Calculated properties

r2SCAN predicts that ScMnCoP₂ (I4̄m2) has an ε1 at 633 nm of 5.0 and an imaginary permittivity ε″ at 633 nm of 14.
PBEsol gives RbCl₃ (R3̄m) an effective mass of electrons of 1.52 m₀.
PBEsol predicts that TiIr2Al (Fm-3m) has a V/N of 14 Å³ per atom.
r2SCAN predicts that SrAlON (Pca2₁) has a root-mean-square displacement of Sr along one axis at 298 K of 0.101 angstrom, a root-mean-square displacement of Al along one axis at 298 K of 0.067 angstrom, a root-mean-square displacement of O along one axis at 298 K of 0.105 angstrom and a root-mean-square displacement of N along one axis at 298 K of 0.082 angstrom.
r2SCAN+rVV10 shifted to the HSE06 gap gives K₂CeScTe₄ (P2/m) a theoretical offset of the absorption onset above the band gap of 1.11 eV, a direct absorption edge (α = 10 μm⁻¹) of 3.23 eV, an α_dir(589 nm) of 0.71 per μm and a photovoltaic efficiency limit of a 0.5 μm film from direct optical transitions of 10.7 %.
r2SCAN+U predicts that KMgFe(PO₄)₂ (P2₁/c) has a V/N of 13 Å³ per atom.
r2SCAN+rVV10 predicts that Ca₂RhBi₂ (C2/m) has a V/N of 27 Å³ per atom.
As measured, SrTiO3 (Pm-3m) has a volume of 11.85 Å³/atom (diffraction). r2SCAN+rVV10 gives SrTiO₃ (Imma) a V/N of 12 Å³ per atom.